{"formula": "Ba₃Sc₂UO₉", "sg": "P3̄m1, #164", "xc": "HSE06", "calculated least direct gap [eV]": 3.52, "calculated band gap with spin-orbit coupling [eV]": 3.39, "calculated least direct gap with spin-orbit coupling [eV]": 3.39}
{"formula": "SiO₂", "sg": "P4₂/n, #86", "xc": "HSE06", "calculated least direct gap [eV]": 7.52, "experiment": "SiO2 (P42/mnm): optical gap 8.75 eV (single crystal, 290 K, optical absorption threshold)"}
{"formula": "Zn₂TiGeN₄", "sg": "I4̄, #82", "xc": "HSE06", "calculated least direct gap [eV]": 4.28, "density [g/cm³]": 5.46, "energy above competing phases [meV/atom]": 30}
{"formula": "SrTe₂F₁₀", "sg": "C2/c, #15", "xc": "HSE06", "calculated least direct gap [eV]": 6.71, "calculated band gap with spin-orbit coupling [eV]": 6.46, "calculated least direct gap with spin-orbit coupling [eV]": 6.60}
{"formula": "Cu₂MgGeTe₄", "sg": "I4̄2m, #121", "xc": "HSEsol", "calculated least direct gap [eV]": 1.03, "density [g/cm³]": 5.50, "energy above competing phases [meV/atom]": 6}
{"formula": "UMoO₅", "sg": "C2/c, #15", "xc": "HSE06", "calculated least direct gap [eV]": 0.75}
{"formula": "C₂₄H₂₀CuN₁₄O₆", "sg": "P1̄, #2", "xc": "HSE06", "calculated least direct gap [eV]": 3.59}
{"formula": "K3Ca2TcO6", "sg": "C2/m", "xc": "HSE06", "calculated least direct gap [eV]": 1.77}
{"formula": "SrMgCl₄", "sg": "I4₁/a, #88", "xc": "HSE06", "calculated least direct gap [eV]": 6.70, "calculated band gap with spin-orbit coupling [eV]": 6.69}
{"formula": "Fr₅Am₂S₄ICl₈", "sg": "Immm, #71", "xc": "r²SCAN+rVV10", "calculated least direct gap [eV]": 0.65, "calculated band gap with spin-orbit coupling [eV]": 0.57}
{"formula": "AgPdBr₄", "sg": "C2/c, #15", "xc": "HSE06", "calculated least direct gap [eV]": 1.11}
{"formula": "CeZn₃As₃", "sg": "Ama2, #40", "xc": "HSE06", "calculated least direct gap [eV]": 0.78}
{"formula": "MgMn₂(PO₄)₂F₂", "sg": "P1, #1", "xc": "r²SCAN+U", "calculated least direct gap [eV]": 1.44}
{"formula": "Sr₅GeSb₂", "sg": "Pnma, #62", "xc": "r²SCAN+rVV10", "calculated least direct gap [eV]": 0.73, "calculated band gap with spin-orbit coupling [eV]": 0.69}
{"formula": "Yb₃Ga₅O₁₂", "sg": "Ia3̄d, #230", "xc": "HSE06", "calculated least direct gap [eV]": 4.83, "calculated band gap with spin-orbit coupling [eV]": 4.60, "density [g/cm³]": 7.75, "energy above competing phases [meV/atom]": -32}
{"formula": "SrAs₂O₆", "sg": "C2/c, #15", "xc": "HSE06", "calculated least direct gap [eV]": 4.86, "calculated band gap with spin-orbit coupling [eV]": 4.86}
{"formula": "InZrTaN₄", "sg": "Imma, #74", "xc": "r2SCAN", "calculated least direct gap [eV]": 0.72}
{"formula": "K2Na2Sb2F10·3H2O", "sg": "Cmcm", "xc": "HSE06", "calculated least direct gap [eV]": 6.13, "calculated band gap with spin-orbit coupling [eV]": 6.03, "calculated least direct gap with spin-orbit coupling [eV]": 6.10}
{"formula": "LiGaGe", "sg": "P63mc", "xc": "HSE06", "calculated least direct gap [eV]": 0.10, "calculated band gap with spin-orbit coupling [eV]": 0.00}
{"formula": "Rb2CuRhF6", "sg": "Fm-3m", "xc": "HSE06", "calculated least direct gap [eV]": 1.90, "calculated band gap with spin-orbit coupling [eV]": 1.64}
{"formula": "Cs₃Mo₂O₈H", "sg": "C2/m, #12", "xc": "HSE06", "calculated least direct gap [eV]": 5.89, "calculated band gap with spin-orbit coupling [eV]": 5.82}
{"formula": "YCu₂ScTe₄", "sg": "P2/m, #10", "xc": "GW (G0W0@r²SCAN)", "calculated least direct gap [eV]": 1.29, "quasiparticle weight at valence top": 0.75, "quasiparticle weight at conduction bottom": 0.74, "calculated least direct gap with spin-orbit coupling [eV]": 1.10}
{"formula": "Mg₃CrN₄", "sg": "I4̄2m, #121", "xc": "HSE06", "calculated least direct gap [eV]": 3.21}
{"formula": "AgNiAlF₆", "sg": "P3̄1c, #163", "xc": "r²SCAN+U", "calculated least direct gap [eV]": 3.29}
{"formula": "LiBa₃RuO₆", "sg": "R3̄c, #167", "xc": "HSE06", "calculated least direct gap [eV]": 2.91}
{"formula": "Ca₄PrO(BO₃)₃", "sg": "Cm, #8", "xc": "B3LYP", "remark": "4f levels left out", "calculated least direct gap [eV]": 6.30}
{"formula": "Ag₂HgGeTeSe₃", "sg": "P1, #1", "xc": "HSE06", "calculated least direct gap [eV]": 1.07}
{"formula": "TiO₂", "sg": "Pnma, #62", "xc": "HSE06", "calculated least direct gap [eV]": 4.95, "experiment": "TiO2 (anatase, I41/amd): smallest direct gap 3.5 eV"}
{"formula": "La₃CuO₆", "sg": "P2/m, #10", "xc": "GW (G0W0@r²SCAN)", "calculated least direct gap [eV]": 2.72, "quasiparticle weight at valence top": 0.72, "quasiparticle weight at conduction bottom": 0.72, "calculated band gap with spin-orbit coupling [eV]": 2.50, "calculated least direct gap with spin-orbit coupling [eV]": 2.71}
{"formula": "Hg₄GeS₆", "sg": "Cc, #9", "xc": "HSE06", "calculated least direct gap [eV]": 1.13, "calculated band gap with spin-orbit coupling [eV]": 1.12, "calculated least direct gap with spin-orbit coupling [eV]": 1.12}
{"formula": "PrOF", "sg": "R-3m", "xc": "r2SCAN", "remark": "4f levels left out", "calculated least direct gap [eV]": 4.84}
{"formula": "Rb2U(PO4)2", "sg": "P-3", "xc": "HSE06", "calculated least direct gap [eV]": 3.52}